DFT results

LaSF [P4/nmm] by GGA-PBEsol => a 4.001 Å, unit-cell edge length c 6.898 Å, density 5.712 g/cm³, nearest-neighbor distance averaged over all atoms 2.668 Å, d<sub>min</sub>(F–first shell) 2.555 Å, maximum first-shell F–neighbour separation r<sub>max</sub> 3.135 Å [measured: a = 4.04 Å (PbFCl type, X-ray powder diffraction), density 5.581 g/cm³ (tetragonal PbFCl type, X-ray density)]
Al<sub>3</sub>Mg [Cmmm, orthorhombic] by GGA-PBEsol => a 5.825 Å, cell parameter along the b axis 8.181 Å, unit-cell edge length c 2.938 Å
zinc-blende CdSe [F-43m] by GGA-PBEsol => a 6.090 Å, density 5.629 g/cm³, nearest-neighbor distance averaged over all atoms 2.637 Å, average distance between Cd and its 4 nearest neighbours 2.637 Å [measured: a = 6.08 Å (zincblende, 300 K), density 5.74 g/cm³ (zincblende, 300 K)]
B<sub>3</sub>N<sub>2</sub>As [I-4m2, tetragonal] by GGA-PBEsol => a 2.834 Å, unit-cell edge length c 12.14 Å, density 4.609 g/cm³, nearest-neighbor distance averaged over all atoms 1.700 Å
MgO [Fm-3m, cubic], at 3 GPa by GGA-PBEsol => a 4.191 Å, density 3.637 g/cm³, nearest-neighbor distance averaged over all atoms 2.095 Å, d<sub>min</sub>(Mg–first shell) 2.095 Å, maximum first-shell Mg–neighbour separation r<sub>max</sub> 2.095 Å, dilatation ΔV/V -1.819 % [measured: MgO (face-centred cubic, Fm-3m) at ambient pressure: a = 4.213 Å; MgO (periclase, Fm-3m) at ambient pressure: density 3.6 g/cm³ (298 K)]
Co<sub>3</sub>RhV<sub>2</sub> [P6<sub>3</sub>/mmc, hexagonal] by GGA-PBE => a 4.653 Å, unit-cell edge length c 7.881 Å
rock-salt CaTe [Fm-3m, cubic], at 4 GPa by GGA-PBEsol => a 6.126 Å, density 4.845 g/cm³, nearest-neighbor distance averaged over all atoms 3.063 Å, d<sub>min</sub>(Ca–first shell) 3.063 Å, maximum first-shell Ca–neighbour separation r<sub>max</sub> 3.063 Å, dilatation ΔV/V -7.963 % [measured: CaTe (B1, Fm-3m) at ambient pressure: density 4.33 g/cm³; CaTe (NaCl type, Fm-3m) at ambient pressure: a = 6.35 Å (298 K)]
TaLaO<sub>4</sub> [C2/c, monoclinic] by GGA-PBEsol => a 7.177 Å, cell parameter along the b axis 11.38 Å, unit-cell edge length c 5.120 Å
Cu<sub>2</sub>SrO<sub>2</sub> [I4<sub>1</sub>/amd, tetragonal] by r²SCAN => a 5.458 Å, unit-cell edge length c 9.842 Å [measured: a = 5.48 Å (single crystal, X-ray diffraction)]
Zr<sub>2</sub>LaNaO<sub>6</sub> [P4/mmm, tetragonal], at 4 GPa by GGA-PBE => a 4.071 Å, unit-cell edge length c 8.314 Å, density 5.307 g/cm³, nearest-neighbor distance averaged over all atoms 2.208 Å, d<sub>min</sub>(La–first shell) 2.720 Å, maximum first-shell La–neighbour separation r<sub>max</sub> 2.879 Å
rock-salt TiN [Fm-3m, cubic], +2% uniaxial strain along [111] by GGA-PBEsol => a 4.218 Å, density 5.477 g/cm³, nearest-neighbor distance averaged over all atoms 2.109 Å, d<sub>min</sub>(Ti–first shell) 2.109 Å, maximum first-shell Ti–neighbour separation r<sub>max</sub> 2.109 Å, average transverse strain -0.497 % [measured: unstrained TiN (NaCl type, Fm-3m): a = 4.235 Å; unstrained TiN (face-centred cubic, Fm-3m): density 5.4 g/cm³ (298 K)]
L1₁-ordered CuPt by GGA-PBEsol => a 2.698 Å, unit-cell edge length c 12.75 Å, density 16.02 g/cm³, nearest-neighbor distance averaged over all atoms 2.635 Å [measured: a = 2.7, c = 12.9 Å (L1_1 (rhombohedral, ordered)); CuPt (hongshiite, R-3m): density 15.63 g/cm³]
C54 TiSi<sub>2</sub> [Fddd, orthorhombic] by GGA-PBEsol => a 4.762 Å, cell parameter along the b axis 8.182 Å, unit-cell edge length c 8.496 Å, density 4.175 g/cm³, nearest-neighbor distance averaged over all atoms 2.523 Å, d<sub>min</sub>(Ti–first shell) 2.535 Å [measured: a = 4.8, b = 8.268, c = 8.552 Å (diffraction, on the paper's own axes), density 4.1 g/cm³]
C [R-3m, rhombohedral] by rev-vdW-DF2 => a 2.465 Å, unit-cell edge length c 20.24 Å, density 2.247 g/cm³, nearest-neighbor distance averaged over all atoms 1.423 Å, d<sub>min</sub>(C–first shell) 1.423 Å, maximum first-shell C–neighbour separation r<sub>max</sub> 1.423 Å [measured: C (phase not stated): density 3.5 g/cm³ (293 K, higher of two allotrope values)]
zinc-blende BeS [F-43m], +2.4% uniaxial strain along [111] by GGA-PBEsol => a 4.877 Å, density 2.353 g/cm³, nearest-neighbor distance averaged over all atoms 2.105 Å, d<sub>min</sub>(Be–first shell) 2.105 Å, maximum first-shell Be–neighbour separation r<sub>max</sub> 2.134 Å, average transverse strain -0.387 % [measured: unstrained BeS (ZnS type, F-43m): density 2.36 g/cm³; unstrained BeS (sphalerite, F-43m): a = 4.865 Å (298 K)]
stishovite (SiO2) [P42/mnm] by GGA-PBEsol => a 4.210 Å, unit-cell edge length c 2.693 Å, density 4.181 g/cm³, nearest-neighbor distance averaged over all atoms 1.774 Å, shortest interatomic distance involving Si 1.774 Å [measured: a = 4.173, c = 2.672 Å (stishovite, quenched from high pressure, X-ray diffraction), density 4.29 g/cm³ (stishovite (rutile structure), 298 K)]
ScGaN2 [R-3m] by GGA-PBEsol => a 3.109 Å, unit-cell edge length c 14.77 Å, density 5.749 g/cm³, nearest-neighbor distance averaged over all atoms 2.163 Å
O3-RhNaO<sub>2</sub> [R-3m, rhombohedral] by GGA-PBEsol => a 3.122 Å, unit-cell edge length c 15.23 Å, density 6.119 g/cm³, nearest-neighbor distance averaged over all atoms 2.138 Å [measured: a = 3.097, c = 15.527 Å (diffraction)]
B<sub>2</sub>NP [P-4m2, tetragonal], -1.5% biaxial strain in the (001) plane by r²SCAN => a 2.860 Å, unit-cell edge length c 8.222 Å, density 3.288 g/cm³, nearest-neighbor distance averaged over all atoms 1.737 Å, d<sub>min</sub>(B–first shell) 1.661 Å, maximum first-shell B–neighbour separation r<sub>max</sub> 1.878 Å
Hf2TaNbN4 [P3m1], W substituting for Ta, 1 in 4 by GGA-PBE => a 3.048 Å, unit-cell edge length c 11.08 Å, average bond length at the dopant site (6 nearest neighbors) 2.202 Å, relative change in mean atomic volume -0.362 %
antifluorite K<sub>2</sub>S by GGA-PBEsol => a 7.343 Å, density 1.849 g/cm³, nearest-neighbor distance averaged over all atoms 3.180 Å, average distance between K and its 4 nearest neighbours 3.180 Å [measured: a = 7.35 Å (CaF2 type), density 1.805 g/cm³ (C1 (antifluorite))]
ordered Cd<sub>0.5</sub>Hg<sub>0.5</sub>S [P-4m2, tetragonal] by GGA-PBEsol => a 4.150 Å, unit-cell edge length c 5.842 Å, density 6.223 g/cm³, nearest-neighbor distance averaged over all atoms 2.532 Å
B2 AlIr [Pm-3m, cubic], at 2 GPa by GGA-PBEsol => a 2.981 Å, density 13.73 g/cm³, nearest-neighbor distance averaged over all atoms 2.582 Å, d<sub>min</sub>(Al–first shell) 2.582 Å, maximum first-shell Al–neighbour separation r<sub>max</sub> 2.582 Å, dilatation ΔV/V -0.792 % [measured: AlIr (B2, Pm-3m) at ambient pressure: a = 2.985 Å; AlIr (Pm-3m) at ambient pressure: density 13.709 g/cm³ (X-ray)]
AgLaSb<sub>2</sub> [P4/nmm, tetragonal] by GGA-PBEsol => a 4.378 Å, unit-cell edge length c 10.65 Å, density 7.981 g/cm³, nearest-neighbor distance averaged over all atoms 3.004 Å [measured: a = 4.391, c = 10.848 Å (tetragonal ZrCuSi2-type, powder XRD)]
cubic Ca<sub>3</sub>PCl<sub>3</sub> by GGA-PBEsol => a 5.626 Å, density 2.402 g/cm³, nearest-neighbor distance averaged over all atoms 2.813 Å, d<sub>min</sub>(P–first shell) 2.813 Å, maximum first-shell P–neighbour separation r<sub>max</sub> 2.813 Å [measured: a = 5.683 Å (Mg3NF3 type, powder, X-ray diffraction)]
gamma-Mg<sub>2</sub>SiO<sub>4</sub>, at 5 GPa by GGA-PBEsol => a 8.008 Å, density 3.639 g/cm³, nearest-neighbor distance averaged over all atoms 1.772 Å, d<sub>min</sub>(O–first shell) 1.664 Å, maximum first-shell O–neighbour separation r<sub>max</sub> 1.664 Å, dilatation ΔV/V -2.530 % [measured: Mg2SiO4 (Fd-3m) at ambient pressure: a = 8.065 Å (powder X-ray diffraction); Mg2SiO4 (γ, ringwoodite, spinel, Fd-3m) at ambient pressure: density 3.559 g/cm³ (298 K)]
WIrO4 [Cmmm] by GGA-PBEsol => a 6.541 Å, cell parameter along the b axis 6.688 Å, unit-cell edge length c 3.015 Å, density 11.08 g/cm³, nearest-neighbor distance averaged over all atoms 1.970 Å, minimum atomic pair distance r<sub>min</sub> 1.929 Å
B3 BeTe by GGA-PBEsol => a 5.610 Å, density 5.140 g/cm³, nearest-neighbor distance averaged over all atoms 2.429 Å, d<sub>min</sub>(Te–first shell) 2.429 Å, maximum first-shell Te–neighbour separation r<sub>max</sub> 2.429 Å [measured: a = 5.626 Å (sphalerite, 298 K), density 5.09 g/cm³ (zincblende, calculated density)]
perovskite cesium cadmium fluoride by GGA-PBE => a 4.547 Å [measured: a = 4.467 Å (cubic perovskite, 300 K, synchrotron powder x-ray diffraction)]
half-Heusler PtYSb by r²SCAN => a 6.585 Å, density 9.438 g/cm³, nearest-neighbor distance averaged over all atoms 2.851 Å [measured: a = 6.532 Å (powder)]
GaBAsSb [R3m] by DFT-LDA => a 3.808 Å, unit-cell edge length c 18.91 Å, density 5.815 g/cm³, nearest-neighbor distance averaged over all atoms 2.204 Å, minimum atomic pair distance r<sub>min</sub> 2.060 Å
MgCd2Te3 [P3m1] by GGA-PBEsol => a 4.584 Å, unit-cell edge length c 11.19 Å, density 5.153 g/cm³, nearest-neighbor distance averaged over all atoms 2.799 Å